When K replacing Ba (K_Ba) in pseudowollastonite-type barium germanate (crystallographic site 4c, frac. coords. [0.25, 0.25, 0]) is calculated with DD-RSH-CAM (remark: further charges may be stable), the (0/-) acceptor level above the valence band is 2.72 eV and the (0/-) acceptor level below the conduction band is 5.02 eV.

We ran AFQMC on the volume (against r2SCAN) on AgAsO2 (No. 5) and found that its volume correction ΔV/V from AFQMC is 0.7 %.

We ran HSE06 + spin-orbit coupling on the In0.1875Ga0.8125As0.1875Sb0.8125/InxAl1−xAs (x = 0.25) heterojunction, (001) orientation, at the in-plane lattice constant of InP and found that its CBO (In0.25Al0.75As relative to In0.1875Ga0.8125As0.1875Sb0.8125) is 0.204 eV, its VBO (In0.1875Ga0.8125As0.1875Sb0.8125 relative to In0.25Al0.75As) is 1.11 eV, its calculated band gap of In0.1875Ga0.8125As0.1875Sb0.8125 is 0.438 eV and its calculated band gap of In0.25Al0.75As is 1.75 eV.

We ran r²SCAN on Zn3GaB6PO12 (No. 160) and found that its elastic stiffness constant C11 is 331 GPa, its elastic stiffness constant C12 is 132 GPa, its elastic stiffness constant C13 is 129 GPa, its elastic stiffness constant C33 is 337 GPa, its elastic stiffness constant C44 is 96.0 GPa and its elastic stiffness constant C14 is 9.0 GPa.

We ran r²SCAN on Ti3Ir2PdGaAl2 (Amm2) and found that its d_NN(Pd–Al) is 2.52 Å, its d_NN(Pd–Ga) is 2.55 Å, its d_NN(Ir–Al) is 2.61 Å and its d_NN(Ti–Ir) is 2.67 Å.

Experiment gives unstrained InTe (tetragonal TlSe-type, I4/mcm) a band gap of 0.4 eV (77 K, scanning tunnelling spectroscopy). We ran HSE06 on TlSe-type indium monotelluride (uniaxial [001] strain of +2.4%) and found that its calculated bandgap energy is 0.29 eV.

We ran MS0 on HfFeIrGa (1 1 0) (No. 216) (film thickness 8.7 Å) (remark: doubtful: it includes the strain energy of another functional's geometry) and found that its surface energy σ is 2.34 J/m2.

We ran r2SCAN+rVV10 on Tl3Ce2YS6 (No. 12) and found that its principal EFG component V_zz at the Y site is 1.63 ×10²¹ V/m² and its η_Q(Y) is 0.35.

When Ni6InSi (No. 123) is calculated with r²SCAN, the mean Bader atomic volume of nickel is 11.2 Å3, the mean Bader atomic volume of indium is 14.0 Å3 and the mean Bader atomic volume of silicon is 10.8 Å3.

We ran r2SCAN with HSE06 band edges on a Ca self-interstitial (Ca_i) in orthorhombic potassium calcium fluoride (No. 62) (under the most favorable growth conditions for the defect) (remark: further charges may be stable) and found that its ΔE_f(q = +2) with the Fermi energy at the VBM is -11.06 eV.

Experiment gives LaTaO4 (monoclinic P21/c) a static permittivity of 21.2 (ceramic, 300 K, infrared reflectivity fit). When LaTaO4 (lanthanum tantalate) (No. 15) is calculated with r²SCAN, the total (electronic + ionic) dielectric constant is 22.2.

We ran r²SCAN on In(SeO4)F (No. 12) and found that its convex hull distance ΔE_hull is 32 meV atom⁻¹, its atomization energy per atom is 3.79 eV/atom and its crystallographic density D_x is 4.38 g/cm3.